Computed values

Fm-3m SrO(100) on Fd-3m Ge(100) by r2SCAN+rVV10 => work of separation 0.673 J/m², shortest distance across 1.85 Å, interface dipole -2.35 eV
ScNiRu [Imma] by r2SCAN => reflectance (450 nm) 63 %, reflectance (550 nm) 64 %, reflectance (633 nm) 65 %, reflectance (650 nm) 65 %
LaNi2Sb2 [C2/m] by r2SCAN => electrons per atom (filled shells, La 5d) 2.3, band centre from the Fermi level (filled shells, La 5d) -2.64 eV, electrons per atom (filled shells, La 4f) 0.2, band centre from the Fermi level (filled shells, La 4f) -1.75 eV, electrons per atom (filled shells, Ni 3d) 9.0, band centre from the Fermi level (filled shells, Ni 3d) -1.88 eV
Mn2Ni3Si3 [Pm] by r2SCAN => density 6.42 g/cm³, energy above competing phases 104 meV/atom, cohesive energy 4.71 eV/atom, states at Fermi level 0.48 per eV per atom
C4H10CdCl4F6N2 [C2/c] by r2SCAN+rVV10 => energy above hull 91 meV/atom, cohesive energy 3.81 eV/atom, density 2.34 g/cm³
NaAcS2 [I41/amd], at 300 K by r2SCAN+rVV10 => cubic forces at classical thermal displacements percent of harmonic 19, four phonon percent of heat carrying phonons scattering 24, tunnelling percent of conductivity 7
NbP2NCl12 [C2/c] by r2SCAN+rVV10 => field gradient Vzz (N) 6.69 ×10²¹ V/m², field gradient's asymmetry (N) 0.17, quadrupole coupling size (N) 3.31 MHz, highest NQR line (N) 2.62 MHz
Ni12Sn3Bi [P4/mmm], 119Sn Mössbauer resonance by r2SCAN => mean isomer shift against CaSnO3 or SnO2 1.39 mm/s
Mn7SiO12 [I4_1/acd], at 300 K by r2SCAN+U => median free path (heat carriers) 40 nm, median speed (heat carriers) 3.8 km/s, median lifetime (heat carriers) 9.8 ps
NiGa2GeO6 [C2/c] by HSE06 => sizes of the largest moments within atomic spheres (Ni) 1.71 μB
Ir3B2 [Fdd2] by r2SCAN => interband ε2 (3 eV) 14, interband ε2 (5 eV) 12
La2Mn2Co15 [R-3m] by r2SCAN, with independent particles => film's extinction coefficient k at 365 nm 3.23, film's refractive index n at 365 nm 2.11
Cu2CdSiSe4 [I-42m] by r2SCANh => theoretical least direct gap 1.44 eV, theoretical band gap with spin-orbit coupling 1.39 eV, density 5.42 g/cm³, energy above competing phases -20 meV/atom
Cd2ZnTe3 [Cc] by HSE06 => theoretical band gap 1.76 eV
ordered Si0.4375Ge0.5625 [P3m1], +0.8% uniaxial strain along [0001] by r2SCAN => lowest optical phonon at the zone centre (negative if imaginary) 39.58 cm⁻¹
Au2CdIn2 [P6_3/mmc] by r2SCAN => volume 23.1 Å³ per atom
MgCoNi3O8 [R-3m], -1.5% biaxial strain in the (11-20) plane by r2SCAN+rVV10 => density of states within about 0.4 eV of the Fermi level 0.621 states/eV per atom, energy relative to the unstrained cell 3.525 meV/atom, mean in-plane stress, positive in tension -3.914 GPa
La2Pd3Al4Ge [P-4m2] by r2SCAN => volume 19.9 Å³ per atom
C2H10F7N2Ta [C2/c] by r2SCAN+rVV10 shifted to the HSE06 gap => refractive index at long wavelengths 1.50, electronic permittivity 2.24, refractive index at 589 nm 1.51, birefringence at long wavelengths 0.014, birefringence at 589 nm 0.014, Abbe number 81
SrBi3 [C2/m] by r2SCAN+rVV10 => plasma frequency 2.98 eV, rms Fermi velocity 6.97 ×10⁵ m/s, resistivity times mean free path 41.7 ×10⁻¹⁶ Ω m², lowest plasma frequency 1.75 eV, highest plasma frequency 3.61 eV, resistivity times mean free path along best axis 29.9 ×10⁻¹⁶ Ω m²
BaV2Sb2 [P2_1/m] by r2SCAN => energy of formation -0.60 eV per atom
Pb3SnSe4 [P4/mmm] by GW (G0W0 from r2SCAN) (remark: doubtful: the gap is so narrow that the bands may be crossed or inverted) => theoretical smallest direct gap 0.132 eV
ordered Hf2Se0.5S0.5 [P-6m2] by revTPSS => energy of formation -0.98 eV per atom
K3USn2S6 [C2/m] by r2SCAN+rVV10 shifted to the HSE06 gap => refractive index at 589 nm (perpendicular to the ab plane) 2.46, refractive index at 589 nm (at 31° from a) 3.17, refractive index at 589 nm (at 31° from b) 3.22
AlNbO4 [P2/c] by r2SCAN => highest phonon frequency 882 cm-1, highest longitudinal phonon frequency at gamma 875 cm-1, mean phonon frequency 431 cm-1, Debye temperature of the mean phonon frequency 826 K, widest phonon gap 0 cm-1, zero point energy 80.1 meV/atom
Bi12SnO20 [I23], N_i center by r2SCAN, against HSE06's band edges => defect's donor level, below the conduction-band bottom 1.66 eV, defect's acceptor level, above the valence-band top 2.05 eV, defect's deepest level, from the nearer band edge 1.66 eV
Ca2MgBi2 [Cmc2_1] by r2SCAN+SOC (remark: The undoped crystal's own electrons and holes change the coefficient by 10 μV/K or more up to 10¹⁸ per cm³ at 300 K, up to 10¹⁹ at 600 K and up to 10¹⁹ at 900 K, and the second set's often at heavier doping and lower temperature too. Those values, of which some even have their sign reversed, hang on the gap, and on giving electrons and holes the same relaxation time. r2SCAN usually makes a gap too narrow. HSE06 gives these bands a gap of 0.20 eV) => undoped Seebeck coefficient (300 K) 61 μV/K, undoped Seebeck coefficient (600 K) -2 μV/K, undoped Seebeck coefficient (900 K) -20 μV/K
KAg2AcI6 [R-3] by r2SCAN+rVV10 => field gradient Vzz (K) 0.114 ×10²¹ V/m², field gradient's asymmetry (K) 0.00, quadrupole coupling size (K) 0.167 MHz, highest NQR line (K) 0.083 MHz, field gradient Vzz (Ag) 13.3 ×10²¹ V/m², field gradient's asymmetry (Ag) 0.00
Y2TiRuSi2 [P-4m2] by r2SCAN => resistivity times mean free path along worst axis 30.5 ×10⁻¹⁶ Ω m², spin polarisation of current 32 %
Sc2Pt2Al3Si [Cm] by r2SCAN => interband ε2 (0.5 eV) 27, interband ε2 (0.75 eV) 23, interband ε2 (1 eV) 23, interband ε2 (1.25 eV) 26, interband ε2 (1.5 eV) 30, interband ε2 (2 eV) 21
Ge [I4/mmm] by r2SCAN => colour CIELAB (L*) 73, colour CIELAB (a*) -1, colour CIELAB (b*) -6, colour CIELAB (C*) 6
MnP-type IrSi by r2SCAN => volume 14.2 Å³ per atom [observed: volume 13.99 Å³/atom (diffraction)]